Calculated properties

| compound | symmetry | system | experiment | method | remark | result |
|---|---|---|---|---|---|---|
| monoclinic Bi2NiPtO8 | P2/m | - | - | r2SCAN+U | - | d ln μ/d ln V of the magnetic moment μ 0.16; inverse volume compressibility 168 GPa |
| CuScOSe | P4/nmm | - | - | r2SCAN with spin–orbit coupling | - | Seebeck coefficient S of the undoped material at 900 K 144 μV K⁻¹ |
| rhombohedral NaTbS2 | R-3m | - | - | r2SCAN meta-GGA | - | V/N 22.8 A^3/atom |
| tetragonal LaCu2Ge2 | I4/mmm | - | Debye temperature = 350 K (single crystal, calorimetric, low-temperature linear fit of C/T vs T^2) | r2SCAN meta-GGA | metallic, and in good metals electrons carry most of the heat | Wiedemann–Franz electronic thermal conductivity at 300 K 49 W m⁻¹ K⁻¹; ratio of bulk modulus to shear modulus 1.80; longitudinal speed of sound 4.85 km s⁻¹; vt 2.74 km s⁻¹; average sound velocity 3.04 km s⁻¹; Debye temperature TD 345 K; κL,min 0.83 W m⁻¹ K⁻¹ |
| cubic Tl3NbSe4 | I-43m | start: r²SCAN | - | GW (G₀W₀@r2SCAN) | - | calculated bandgap 2.98 eV |
| CoCr2O4(100)/TiPtGe(100) interface | - | - | - | r2SCAN+rVV10 with HSE06 band edges | - | valence band offset (CoCr2O4 relative to TiPtGe) -1.85 eV; conduction band offset (CoCr2O4 relative to TiPtGe) 0.495 eV |
| Ba2MgPt4Sn3 | P-4m2 | - | - | r2SCAN meta-GGA | - | ε″ (interband, 0.5 eV) 71; ε″ (interband, 0.75 eV) 43; ε″ (interband, 1 eV) 25; ε″ (interband, 1.25 eV) 19; ε″ (interband, 1.5 eV) 16; ε″ (interband, 2 eV) 13 |
| tetragonal Sc2Pd2Sn | P4/mbm | - | - | r2SCAN meta-GGA | - | modulus of elasticity in shear 36.1 GPa; elastic modulus 97.9 GPa; Poisson coefficient 0.35; ρ_calc 7.39 g/cm³; inverse volume compressibility 112 GPa; universal anisotropy factor AU 0.19 |
| orthorhombic Al3GaP2As2 | Amm2 | - | - | r2SCAN-L | - | V/N 21.5 A^3/atom |
| SrLa4ON4 | I4/m | - | - | HSE06 hybrid DFT | - | calculated bandgap 1.38 eV |
| a-Al2O3 covered by CdGa | - | - | - | r2SCAN meta-GGA | a learned potential made the glass | metal work function after separation from the dielectric 3.971 eV; work of separation with slabs frozen at the interface geometry 0.564 J/m2 |
| Hf2Ti3N4 | P-3m1 | - | - | r2SCAN meta-GGA | - | nearest-neighbour bond length d(Ti–N) 2.14 Å; nearest-neighbour bond length d(Hf–N) 2.22 Å |
| monoclinic Ba2Nb2O7 | C2/m | - | - | r2SCAN+D3(BJ) | - | wavenumber of the lowest-lying optical phonon at the Brillouin zone centre (negative if imaginary) 55.65 1/cm; ε∞ (isotropic average) 3.128; directionally averaged long-wavelength refractive index 1.769 |
| tetragonal Ni7SiAs2P2 | I4/mmm | - | - | HSE06 hybrid DFT | - | calculated bandgap 0.00 eV |
| cubic AsTe | Fm-3m | (110)-oriented surface | - | r2SCAN+rVV10 | - | vacuum work function 4.44 eV |
| K2ZrSi3O9·H2O | P212121 | - | - | r2SCAN meta-GGA | - | 44 component of the elastic stiffness tensor in Voigt notation 27.8 GPa; 55 component of the elastic stiffness tensor in Voigt notation 27.1 GPa; 66 component of the elastic stiffness tensor in Voigt notation 39.3 GPa |